Simulation summary

TmAu4 [I4/m] was studied in PBE, where its shear modulus G equals 32.9 GPa and its Young's modulus equals 90 GPa.
When MoP (P-6m2) is measured, the band gap is 0 eV (a metal, no gap). Within PBEsol, hexagonal MoP is found to have a computed VBM–CBM gap of 0.00 eV.
As measured, Fe3C (Pnma) has a band gap of 0 eV (a metal, no gap). Fe3C [R-3c] was studied in r2SCAN, where its computed VBM–CBM gap equals 0.00 eV.
B2 RuGa [Pm-3m] ((110) in-plane biaxial strain of +1%) was studied in PBEsol, where its crystal density equals 10.49 g/cm3, its average nearest-neighbour interatomic distance equals 2.584 Å, its minimum first-shell distance around Ga equals 2.584 Å, its longest Ga bond length in the first coordination shell equals 2.615 Å and its perpendicular strain ε_⊥ along the (110) normal equals -0.795 %.
SrCoF5 [C2/c] was studied in PBE+U, where its crystal density equals 3.49 g/cm3.
Within PBE, Li2CaGe [Fm-3m] is found to have a B_0 of 37 GPa.
Measurements on Cu2FeGeS4 (I-42m) find a density of 4.26 g/cm³ (tetragonal, X-ray density). briartite (Cu2FeGeS4) was studied in r2SCAN, where its crystal density equals 4.33 g/cm3, its formation energy with respect to competing phases equals -7 meV per atom and its E_coh equals 3.99 eV/atom.
GaSbO4 [Cmmm] (start: r²SCAN) was studied in G₀W₀@r²SCAN, where its lowest direct r2SCAN+G0W0 bandgap equals 3.64 eV and its difference between the direct and fundamental band gaps (G0W0 from r2SCAN) equals 0.00 eV.
Within PBEsol, RbLuS2 [R-3m] is found to have an elastic constant C13 of 27.19 GPa, an elastic constant C33 of 91.45 GPa, an elastic constant C44 of 30.41 GPa, a VRH Poisson's ratio of 0.238, a v_L (polycrystal) of 4.112 km/s and a shear sound speed (polycrystalline) of 2.412 km/s.
Within r2SCAN, Zr3Mo2Al3B [P6_3/mcm] is found to have a crystal density of 6.16 g/cm3, an E_coh of 5.53 eV/atom and a Fermi-level density of states of 0.553 per eV per atom.
Na3H(OH)2 [C2/m] was studied in r2SCAN, where its crystal density equals 1.98 g/cm3, its formation energy with respect to competing phases equals 21 meV per atom and its E_coh equals 3.12 eV/atom.
Measurements on Al (Fm-3m) find a density of 2.7 g/cm³ (cast) and a = 4.05 Å. Within PBEsol, Al [Fm-3m] is found to have a crystal density of 2.775 g/cm3, an average nearest-neighbour interatomic distance of 2.837 Å, a unit cell dimension a of 4.012 Å and a mean Al-site bond distance (CN = 12) of 2.837 Å.
Zr2Fe11Si6 [R-3m] was studied in r2SCAN, where its atomic volume equals 12.7 A^3/atom.
tetragonal PbTiO3 [P4mm] (under an applied pressure of 5 GPa) was studied in GW (G₀W₀@PBE), where its computed VBM–CBM gap equals 3.26 eV.
Within r2SCAN, NiAs-type IrSb is found to have an atomic volume of 19.5 A^3/atom.
Measurements on MgGeO3 (C2/c) find a volume of 10.88 Å³/atom (293 K, diffraction). Within MACE-MPA-0+D3(BJ) (machine-learned potential), MgGeO3 [C2/m] is found to have an atomic volume of 10.2 A^3/atom.